{"compound": "orthorhombic Zr3Co", "space_group": "Cmcm, No. 63", "method": "r²SCAN, from the Fermi surface", "mean free-carrier plasma frequency ω_pl [eV]": 1.99}
{"compound": "trigonal Na6SnSb", "space_group": "P-3m1, No. 164", "method": "r2SCAN", "ΔH_f [eV per atom]": -0.4}
{"compound": "cubic NbTe", "space_group": "Fm-3m, No. 225", "method": "LDA", "ΔH_f [eV per atom]": 0.3}
{"compound": "HgMgS2", "space_group": "P3m1", "method": "PBEsol", "bulk elastic modulus [GPa]": 58}
{"compound": "spinel CdCr2Se4", "method": "PBE", "cell volume per atom [Å3/atom]": 23, "expt.": "volume = 22.07 Å³/atom (diffraction)"}
{"compound": "orthorhombic BaCuInSe3", "space_group": "Cmcm, No. 63", "system": "gap: HSE06, wavelength: 589, thickness: 500", "method": "r²SCAN with independent particles and HSE06's gap, at long wavelengths", "zero-frequency IPA refractive index n(0)": 2.95, "IPA birefringence Δn(0) in the static limit": 0.047}
{"compound": "hexagonal BaMnS3", "space_group": "P63/mmc, No. 194", "method": "r²SCAN+rVV10", "ΔH_f [eV per atom]": -1.5}
{"compound": "CaAg3", "space_group": "Pm-3m", "method": "r2SCAN", "electronic DOS in a window of about ±0.4 eV centered on the Fermi energy [states/eV per atom]": 0.418}
{"compound": "WTaC", "space_group": "R3m", "method": "PBEsol", "c13 [GPa]": 206.3, "c33 [GPa]": 517.2, "c44 [GPa]": 46.01, "directionally averaged bare plasma frequency [eV]": 5.587, "Drude ħω_p (ab-plane component) [eV]": 5.707, "ħω_p,c [eV]": 5.339}
{"compound": "trigonal BeZnS2", "space_group": "P3m1, No. 156", "method": "PBE", "cell volume per atom [Å3/atom]": 17}
{"compound": "rock-salt LaTe", "space_group": "Fm-3m", "method": "r2SCAN", "ΔH_f [eV per atom]": -1.8, "expt.": "formation enthalpy = -279.2 kJ/mol (298 K, Knudsen effusion mass spectrometry)"}
{"compound": "L12 ScPd3", "method": "PBEsol", "dimensionless electron–phonon coupling λ_el-ph": 0.247, "electron MFP at 300 K [nm]": 14.67}
{"compound": "tetragonal Cs4LiCl5", "space_group": "P4/m, No. 83", "method": "HSE06", "computed direct band gap [eV]": 6.34}
{"compound": "LiCuMgS2", "space_group": "P-3m1", "method": "r²SCANh", "cell volume per atom [Å3/atom]": 16}
{"compound": "orthorhombic OsSi3P3H", "space_group": "Cmc21, No. 36", "method": "r2SCAN", "density [g/cm3]": 5.05, "decomposition energy ΔE_d (compound minus competing phases) [meV atom⁻¹]": 76, "E_coh [eV per atom]": 4.60}
{"compound": "GaF3", "space_group": "R-3c", "method": "LDA", "cell volume per atom [Å3/atom]": 11, "expt.": "volume = 11.77 Å³/atom (293 K, diffraction)"}
{"compound": "orthorhombic SnSe", "space_group": "Pnma, No. 62", "method": "r²SCAN+rVV10", "cell volume per atom [Å3/atom]": 27, "expt.": "SnSe (Fm-3m): volume = 27.27 Å³/atom (diffraction)"}
{"compound": "CsCl-type TlCl", "method": "an optimally tuned hybrid (PBE-based)", "tuned percentage of short-range HF exchange [%]": 35.9, "second central moment of the Wannier function used in the tuning procedure [Å²]": 1.99}
{"compound": "orthorhombic HIO3", "space_group": "P212121, No. 19", "method": "HSE06 with spin-orbit coupling", "fraction of the CBM spin texture along a single axis (HSE06) [%]": 100, "HSE06 spin splitting at the conduction band minimum [meV]": 375, "HSE06+SOC band gap [eV]": 4.26, "HSE06 spin-splitting energy ΔE at the VBM [meV]": 46, "difference between the minimum direct gap and the fundamental gap (HSE06+SOC) [eV]": 0.15}
{"compound": "rhombohedral BiSbSe2Te", "space_group": "R3m, No. 160", "method": "PBE+D3(BJ)", "lowest Γ-point phonon frequency excluding acoustic modes (imaginary reported as negative) [cm-1]": 50.21}
{"compound": "rhombohedral Mo3WS4Se4", "space_group": "R3m, No. 160", "system": "2D form, 1-layer-thick film", "method": "PBE+D3(BJ)", "cleavage energy E_cl [J/m2]": 0.6}
{"compound": "rhombohedral Ir3In2S2", "space_group": "R-3m, No. 166", "method": "r2SCAN", "density [g/cm3]": 11.44, "decomposition energy ΔE_d (compound minus competing phases) [meV atom⁻¹]": 3, "E_coh [eV per atom]": 4.99, "N(E_F) [per eV per atom]": 0.55}
{"compound": "w-BN", "space_group": "P63mc", "system": "-2.4% biaxial strain in the (10-10) plane", "method": "PBEsol", "unit-cell parameter c [Å]": 4.104, "density [g/cm3]": 3.657, "mean nearest-neighbor separation [Å]": 1.535, "distance from boron to the closest atom in its first coordination shell [Å]": 1.535, "d_max from B to its first coordination shell [Å]": 1.556, "lattice strain Δd/d_0 of the (10-10) planes [%]": 0.531, "expt.": "unstrained BN (wurtzite, P63mc): a = 2.55, c = 4.219 Å (before annealing), density = 3.48 g/cm³ (300 K)"}
{"compound": "orthorhombic LuBeF5", "space_group": "Pnma, No. 62", "method": "r2SCAN", "ε_∞": 2.13, "min ω_opt(Γ) [cm-1]": 43, "maximum zone-center phonon frequency with LO-TO splitting [cm-1]": 963}